Simulation summary

lutetium cobaltite perovskite (Pnma, no. 62)
functional: PBE
volume: 10.2 Å³ per atom
lab value: volume = 10.01 Å³/atom (diffraction)

Mo2CrN3 (Cmc21), -1.2% biaxial strain in the (001) plane
functional: r2SCAN
volume: 9.2 Å³ per atom